Simulation summary

According to r²SCAN, CaHf(PO₄)₂ (C2/m) has an elastic constant (C11) of 110 GPa, an elastic constant (C12) of 52.3 GPa, an elastic constant (C13) of 31.1 GPa, an elastic constant (C22) of 229 GPa, an elastic constant (C23) of 59.6 GPa and an elastic constant (C33) of 114 GPa.
At the r²SCAN level, Ba3InO (Pm-3m) (+3% biaxial strain in the (001) plane) shows a volume of 34.4 Å³ per atom.
At the TASK level, C₁₀H₄Br₂N₄S₄ (P2₁/c) (under an applied pressure of 4 GPa) shows a theoretical smallest direct gap of 1.544 eV.
At the r²SCAN level, NiCu2Au (I4/mmm) shows a mean Bader basin volume (Ni) of 11.3 Å³, a mean Bader basin volume (Cu) of 10.9 Å³ and a mean Bader basin volume (Au) of 17.6 Å³.
At the r²SCAN level, RaUSi₂O₈ (Cmcm) shows an electrons per atom (filled shells, O 2p) of 4.9 and a band centre from the valence band top (filled shells, O 2p) of -2.29 eV.
At the r²SCAN level, CaAl4O7 (Pmn21) (remark: signs depend on the cell's orientation) shows a second-harmonic coefficient (d33) of -1.17 pm/V, a second-harmonic coefficient (d32) of 0.19 pm/V and a second-harmonic coefficient (d31) of 0.07 pm/V.
At the HSE06 level, silver gallium telluride (R3m) shows a theoretical band gap with spin-orbit coupling of 0.00 eV. When AgGaTe2 (I-42d) is measured, the band gap is 1.36 eV.
According to r²SCAN, MgIn₂SnO₆ (R3) (at T = 600 K) has a median free path (heat carriers) of 46 nm, a median speed (heat carriers) of 3.3 km/s and a median lifetime (heat carriers) of 11 ps.
According to r²SCAN, Lu6IrO12 (R-3) has a bulk over shear modulus of 2.22, a longitudinal sound speed of 5.17 km/s, a transverse sound speed of 2.74 km/s, a mean sound speed of 3.06 km/s, a Debye temperature of 391 K and a minimum lattice thermal conductivity of 1.1 W/(m K).
At the r2SCAN+rVV10 level, C₁₃H₁₁NO₅S (P1̄) shows a field gradient Vzz (N) of 11.5 ×10²¹ V/m², a field gradient's asymmetry (N) of 0.89, a quadrupole coupling size (N) of 5.66 MHz, a highest NQR line (N) of 5.50 MHz, a field gradient Vzz (S) of -19.8 ×10²¹ V/m² and a field gradient's asymmetry (S) of 0.97.
At the r2SCAN+rVV10 level, Cs₃RbK₂Bi₂ (P3m1) shows an energy of formation of -0.52 eV per atom.
At the r2SCAN+rVV10 level, C₂₆H₃₆Cd₂N₂S₆(001) surface (P1̄) (terminated by H over CH₄ (out of CdCH₆), C (out of CS) and CNH₂, from the bulk band edges) shows a surface electron affinity of 1.05 eV.
At the r²SCAN level, Ti2Rh4Zn3 (P-3m1) shows an elastic constant (C11) of 304 GPa, an elastic constant (C12) of 161 GPa, an elastic constant (C13) of 117 GPa, an elastic constant (C33) of 311 GPa, an elastic constant (C44) of 52.7 GPa and an elastic constant (C14) of 36.3 GPa.
At the r2SCAN+U level, BaCaVO(PO₄)₂ (P2₁/c) shows a rms displacement at 298 K (O, a) of 0.103 Å, a rms displacement at 298 K (O, b) of 0.098 Å and a rms displacement at 298 K (O, c) of 0.103 Å.
At the HSE06 level, HgSb₂SeSCl₂ (Cm) shows a volume of 31.1 Å³ per atom.
At the r2SCAN+rVV10 level, Rb₃Ac₃NpSe₈ (R3̄m) shows an electrons per atom (filled shells, Np 5f) of 3.9, a band centre from the valence band top (filled shells, Np 5f) of -0.56 eV, an electrons per atom (filled shells, Se 4p) of 4.7 and a band centre from the valence band top (filled shells, Se 4p) of -1.30 eV.